| Crystal | Space group | Method | Remark | Result | lab value |
|---|---|---|---|---|---|
| YBi<sub>3</sub>Ru<sub>4</sub>O<sub>14</sub> | R-3m | HSE06 | - | calculated smallest direct gap 1.07 eV | - |
| Li<sub>2</sub>ThP<sub>2</sub> | P-3m1 | r²SCAN | - | calculated smallest direct gap 1.71 eV; bandgap calculated with spin–orbit coupling (SOC) 1.50 eV | - |
| Th10Hf5TiO32 | P2 | HSE06 | - | calculated smallest direct gap 5.27 eV | - |
| YMg<sub>3</sub>P<sub>3</sub> | P6<sub>3</sub>/mmc | HSE06 | - | calculated smallest direct gap 2.28 eV; bandgap calculated with spin–orbit coupling (SOC) 1.44 eV | - |
| ordered TmSI<sub>0.5</sub>Cl<sub>0.5</sub> | Pmm2 | HSE06 | 4f levels left out | calculated smallest direct gap 3.49 eV; bandgap calculated with spin–orbit coupling (SOC) 3.35 eV; calculated SOC-corrected minimum direct gap 3.35 eV | - |
| CaHf<sub>2</sub>WO<sub>8</sub> | Cmmm | HSE06 | - | calculated smallest direct gap 4.13 eV; bandgap calculated with spin–orbit coupling (SOC) 3.89 eV; calculated SOC-corrected minimum direct gap 4.10 eV | - |
| ordered Rb<sub>0.8</sub>K<sub>0.2</sub>F | I4/m | HSE06 | - | calculated smallest direct gap 7.75 eV; bandgap calculated with spin–orbit coupling (SOC) 7.70 eV | - |
| Cs2P4O11 | P21212 | HSEsol | - | calculated smallest direct gap 6.75 eV; bandgap calculated with spin–orbit coupling (SOC) 6.75 eV; ρ 2.66 g/cm^3; signed distance to the hull of all other phases (positive above) 16 meV/atom | - |
| TiSn<sub>2</sub>O<sub>4</sub> | P4<sub>2</sub>/mbc | HSE06 | - | calculated smallest direct gap 2.09 eV; ρ 5.38 g/cm^3; signed distance to the hull of all other phases (positive above) 34 meV/atom | optical gap 1.5 eV (roughly, the onset of the photovoltage, at an unstated temperature, by surface photovoltage spectroscopy, on a powder) |
| K2CuCoCl6 | P-1 | r2SCAN+U | - | calculated smallest direct gap 1.16 eV | - |
| C<sub>28</sub>H<sub>26</sub>N<sub>4</sub>O<sub>8</sub> | P-1 | HSE06 | - | calculated smallest direct gap 4.25 eV; bandgap calculated with spin–orbit coupling (SOC) 4.21 eV | - |
| K5ClF4 | R-3m | HSE06 | - | calculated smallest direct gap 6.06 eV; bandgap calculated with spin–orbit coupling (SOC) 6.02 eV | - |
| CdSiAs<sub>2</sub> | Pna2<sub>1</sub> | r2SCANh | - | calculated smallest direct gap 1.74 eV; ρ 5.05 g/cm^3; signed distance to the hull of all other phases (positive above) -48 meV/atom | CdSiAs2 (I-42d): band gap 1.6 eV; CdSiAs2 (chalcopyrite, I-42d): density 5.12 g/cm³ (from lattice constants) |
| Na2MgPuTe4 | P2/m | HSE06 | - | calculated smallest direct gap 0.39 eV | - |
| GeSi<sub>2</sub>O<sub>2</sub> | C2 | r²SCAN | - | calculated smallest direct gap 1.95 eV | - |
| Ruddlesden–Popper Sr<sub>3</sub>Ti<sub>2</sub>O<sub>7</sub> | - | r²SCAN | - | calculated smallest direct gap 2.62 eV; bandgap calculated with spin–orbit coupling (SOC) 2.34 eV | band gap 3.44 eV (powder, 295 K, diffuse reflectance) |